DFT-r2SCAN predicts that LiMnMoO4F in Cc has a shear modulus of 21 GPa and a Young's modulus of 53 GPa.

DFT-r2SCAN gives Ba1 Bi1 O6 Sb1 Sr1 in R3, no. 146 a net magnetic moment of 0.0 μB per atom.

r2SCAN+rVV10 predicts that Hg1 I3 K1 in Pna2_1, no. 33 has a formation energy of -0.9 eV per atom.

DFT-r2SCAN predicts that Mg3 Pb1 S1 Se2 Te1 in Cm, no. 8 has a highest zone-centre vibration of the computed cell of 323.0 cm⁻¹.

r2SCAN+rVV10 predicts that Ge1 Hg1 Se4 Sr1 in Ama2, no. 40 has a vibrational free energy (50 K) of 22 meV/atom, a vibrational free energy (100 K) of 15 meV/atom, a vibrational free energy (200 K) of -12 meV/atom, a vibrational free energy (298 K) of -51 meV/atom, a vibrational free energy (600 K) of -214 meV/atom and a vibrational free energy (1000 K) of -490 meV/atom.

DFT-r2SCAN gives Sr2PdSi in Amm2 an interband ε2 (0.5 eV) of 12, an interband ε2 (0.75 eV) of 6.7, an interband ε2 (1 eV) of 9.1, an interband ε2 (1.25 eV) of 17, an interband ε2 (1.5 eV) of 17 and an interband ε2 (2 eV) of 11.

DFT-r2SCAN gives Cr1 Hf1 N2 in I4_1/amd, no. 141 a daylight through a 10 nm film of 69 %, a width of hyperbolic range of 0.00 eV and a mean interband ε2 from 800 to 2500 nm of 11.

r2SCAN with HSE06 band edges predicts that a chlorine atom occupying an oxygen lattice site in K2NiF4-type Sr2HfO4 (site 4e, (x, y, z) = (0, 0, 0.16), μ limit with the lowest defect E_form) (remark: The perfect crystal gains by a distortion that a defect or a carrier set off in another calculation, so it is probably unstable at 0 K, and these numbers are for the undistorted form) has a formation energy with Fermi level at valence band top (charge +1) of -2.93 eV and a formation energy with Fermi level at valence band top (charge 0) of 2.34 eV.

DFT-r2SCAN predicts that Ir2 P1 Sn1 in P2_1/c, no. 14 has a mean Bader basin volume (Ir) of 18.6 Å³, a mean Bader basin volume (Sn) of 17.5 Å³ and a mean Bader basin volume (P) of 12.9 Å³.

r2SCAN+U+rVV10 gives Cr1 O8 S2 in C2/m, no. 12 a net magnetic moment of 0.2 μB per atom.

DFT-r2SCAN gives ordered Mg0.5Zn0.5O in Pna2_1, no. 33 a computed band gap of 2.7 eV. Experiment gives Mg0.5Zn0.5O (alloy, P63mc) a band gap of 4.5 eV (film).

r2SCAN+U gives As1 Ca1 Fe1 O5 in P2_12_12_1, no. 19 a volume of 13 Å³ per atom.